Computed values

1. trigonal BaAg2S2 in P-3m1, trigonal: r²SCAN lowest optical phonon frequency at Γ (imaginary shown as negative) 51.77 cm-1, directionally averaged linear coefficient of thermal expansion (CTE) at 300 K 22.15 ppm/°C, in-plane (⊥ c) coefficient of linear thermal expansion at 300 K 24.93 ppm/°C, linear expansion coefficient α∥c at 300 K 16.59 ppm/°C, thermodynamic Grüneisen parameter γth at 300 K 2.243, molar heat capacity at constant pressure and 300 K 125.25 J/(mol K)
2. rutile-type magnesium hydride (MgH2), under an applied pressure of 3 GPa: r²SCAN lowest optical phonon frequency at Γ (imaginary shown as negative) 204.2 cm-1, linear expansion coefficient α∥c at 300 K 5.998 ppm/°C, molar heat capacity at constant pressure and 300 K 33.48 J/(mol K), entropy at 298.15 K 29.016 J/(mol K); vs expt.: MgH2 (P42/mnm) at ambient pressure: heat capacity = 35.4 J/(mol K) (298.15 K, evaluated compilation), standard entropy = 31.1 J/(mol K) (single crystal, 298 K)